{"compound": "ordered Zr0.5Ti0.5Se2", "space_group": "P2/m", "method": "r2SCAN+rVV10", "mean net atomic charge of Zr from Bader analysis [e]": 2.01, "mean net atomic charge of Ti from Bader analysis [e]": 1.73, "mean net atomic charge of Se from Bader analysis [e]": -0.93}
{"compound": "Sn4AuRh", "space_group": "Pbam", "method": "DFT-r2SCAN", "formation enthalpy [eV/atom]": -0.2}
{"compound": "AlP", "space_group": "P-6m2", "method": "r2SCAN+D3(BJ)", "calculated electronic band gap [eV]": 0.0, "experiment": "AlP (F-43m): band gap 2.5 eV (4 K, excitonic edge of the indirect gap)"}
{"compound": "ordered Ga0.5Al0.5BSb2", "space_group": "Cm", "method": "AM05", "formation enthalpy [eV/atom]": 0.2}